Actinium (Ac) has a first ionization energy of 5.38 eV. In the gas phase, plutonium (Pu) has a first ionization energy of 6.03 eV as a free atom. In the gas phase, yttrium (Y) has a first ionization energy of 6.22 eV as a free atom. In the gas phase, silicon (Si) has a first ionization energy of 8.15 eV as a free atom. The element lithium (Li) has a first ionization energy of 5.39 eV. The element samarium (Sm) has a first ionization energy of 5.64 eV. The measured first ionization energy of Es is 6.37 eV. The first ionization energy of oxygen (O) is 13.62 eV. What is the first ionization energy of zinc (Zn)? It is 9.39 eV. Dysprosium (Dy) has a first ionization energy of 5.94 eV.